DFT (LDA) run on NiCuAl₂ in P4/mmm, No. 123 finished: D(E) averaged from about 0.2 eV below to about 0.2 eV above EF = 0.217 states/eV per atom, average Fermi velocity = 9.495 10⁵ m/s, G_Hill = 72.86 GPa, polycrystalline Young's modulus (Hill) = 190.5 GPa, elastic tensor component C11 = 215.8 GPa, elastic tensor component C12 = 139.9 GPa
DFT (PBEsol) run on TiP-type ZrAs, under biaxial strain of +2% in the (0001) plane finished: cell parameter a = 3.857 Å, lattice parameter c = 12.60 Å, ρ = 6.801 g cm⁻³, mean nearest-neighbour (NN) spacing = 2.696 Å, distance from zirconium to the closest atom in its first coordination shell = 2.663 Å, longest center-to-vertex distance in the Zr coordination polyhedron = 2.795 Å [lab value: unstrained ZrAs (hexagonal, P63/mmc): a = 3.8, c = 12.87 Å]
r2SCAN+rVV10 run on Mg2CdAs2 in P-3m1 finished: effective mass of electrons = 0.21 m_e
PET-MAD-S 1.6 (machine-learned potential) run on AuCuIn in F4̄3m, No. 216, with the lattice vectors of AuAgIn finished: bulk modulus B = 52 GPa
r2SCAN, averaged at 300 K run on In₃VSe₄ in I4̄3m, No. 217 finished: average effective mass of holes = 2.017 m_e
LDA+SOC run on antifluorite Li₂Te finished: hole conductivity effective mass (directional harmonic mean) = 0.395 m_e
r2SCAN+U run on Ra₂MnSiO₆ in Pmc2₁, No. 26 finished: formation energy from the elements = -2.82 eV/atom
DFT (PBEsol) run on RuAlN2 in P-4m2 finished: bulk modulus B = 228 GPa
DFT (PBEsol) run on ZnSnBr₆, freestanding sheet, in-plane strain: +4%, biaxial (remark: doubtful) finished: hole conductivity effective mass (directional harmonic mean) = 7.486 m_e
DFT (r2SCAN) run on Li₂BeH₄ in R3̄, No. 148 finished: calculated minimum vertical gap between the valence and conduction bands = 5.19 eV
PW91 run on InGaAl2N4 in Pm, +1.5% shear strain between [001] and [010] finished: calculated direct band gap = 1.691 eV
r2SCAN+rVV10 run on RbPbBr₃ in Cmcm, No. 63 finished: ρ = 5.00 g cm⁻³, energy above the convex hull of competing phases = 8 meV atom⁻¹, E_coh = 3.13 eV/atom
DFT (r2SCAN) run on Sc₂WO₆ in P2₁2₁2, No. 18 finished: r2SCAN electronic dielectric constant = 4.85
DFT (r2SCAN) run on NiAs-type VP finished: G = 111 GPa, Young's modulus (Y) = 255 GPa
DFT (LDA) run on NaCl-type InTe finished: calculated band gap Eg = 0.00 eV [lab value: InTe (tetragonal TlSe-type, I4/mcm): band gap 0.4 eV (77 K, scanning tunnelling spectroscopy)]
DFT (PBEsol) run on rhombohedral GeTe finished: θD from the mean sound velocity = 254.2 K [lab value: Debye temperature 215.3 K (rhombohedral, ceramic, 300 K, from elastic constants, derived from ultrasonic sound velocities)]
r2SCAN+rVV10, averaged at 300 K run on RbICl2 in R-3m finished: average effective mass of holes = 1.37 m_e
PBEsol, Reuss's bound at 300 K run on LaPdGe in Pnma, No. 62 finished: bulk modulus in the Reuss approximation at room temperature calculated with the PBEsol functional = 82.9 GPa
r2SCAN+rVV10 run on LiClO₄ in I4̄2m, No. 121 finished: calculated difference between the minimum direct gap and the fundamental band gap of the freestanding monolayer = 0.61 eV, monolayer ionization potential = 8.33 eV, vacuum level difference across the freestanding monolayer = 0.00 eV, calculated Eg(monolayer) − Eg(bulk) = 0.08 eV, 2D magnetization M2D of a freestanding layer = 0 μB per nm²
r2SCAN+rVV10 run on CdAlSbS in R3m, No. 160 finished: magnetic moment = 0.00 μ_B/atom
r2SCAN run on GaSe, doped with 10^17.9 cm⁻³ Zn, grown at 900 °C with anion share 1 (remark: in holes, at the solubility limit) finished: doping limit in cm⁻³ (log10) = 17.64
DFT (r2SCAN) run on CeRh₃B in Pm3̄m, No. 221 (remark: the magnetic order is undecided) finished: magnetic moment = 0.04 μ_B/atom
r2SCAN+rVV10 run on Hg₄O₂BrF in P1, No. 1 finished: ρ = 8.63 g cm⁻³, energy above the convex hull of competing phases = 56 meV atom⁻¹, E_coh = 2.02 eV/atom
DFT (PBE) run on In4Te3S in Cmmm, +0.8% biaxial strain in the (001) plane finished: longest center-to-vertex distance in the In coordination polyhedron = 3.683 Å, (001) out-of-plane strain = -0.515 %
r2SCAN+rVV10 run on CdTeO₃ in R3̄, No. 148 finished: G = 23 GPa, Young's modulus (Y) = 57 GPa
DFT (r2SCAN) run on Ba₂CoH₅ in I4mm, No. 107, non-spin-polarized finished: formation energy from the elements = -0.50 eV/atom
DFT (r2SCAN) run on TiMoN in R3m, No. 160 finished: volume = 12.1 Å³/atom
DFT (r2SCAN) run on Lu₃InGe₄O₁₄ in R3̄m, No. 166 finished: effective mass of electrons = 0.33 m_e
r2SCAN+rVV10 run on Cs₂PdAs₂ in Cmcm, No. 63 finished: ρ = 5.23 g cm⁻³, energy above the convex hull of competing phases = -74 meV atom⁻¹, E_coh = 3.08 eV/atom
DFT (PBE) run on gamma-TiAl, +3% biaxial strain in (001), no Poisson relaxation finished: D(E) averaged from about 0.2 eV below to about 0.2 eV above EF = 0.937 states/eV per atom, average Fermi velocity = 3.581 10⁵ m/s
DD-r2SCANH with spin-orbit coupling run on Cs2SnP2 in C2/c finished: calculated band gap Eg = 2.60 eV
GW (G₀W₀@PBE) run on ordered Mg₀.₅Zn₀.₅O in P4̄m2, No. 115 finished: calculated direct band gap = 3.766 eV [lab value: Mg0.5Zn0.5O (alloy, P63mc): band gap 4.5 eV (film)]